Crystal; Space group; System; Functional; Remark; Result; observed
RuPt3; P4/mmm; -; PBEsol; doubtful; average Fermi velocity 3.457 10⁵ m/s; -
CsOH·2H₂O; Pca2₁; lithium interstitial (Liᵢ); r2SCAN with HSE06 band edges; further charges may be stable; "N_unpaired (q = +1) 0.00; N_unpaired (q = 0) 1"; -
Au3Zn2; Fdd2; -; r2SCAN; metallic, and in good metals electrons carry most of the heat; "bulk-to-shear modulus ratio 3.94; longitudinal sound velocity 3.51 km/s; transverse speed of sound 1.53 km/s; mean sound velocity vm 1.73 km/s; characteristic Debye temperature Θ 203 K; κph,min 0.57 W/mK"; -
RbTi₂P₃O₁₂; R3̄c; -; HSEsol; -; volume per atom 12.9 Å^3/atom; volume 12.97 Å³/atom (295 K, diffraction)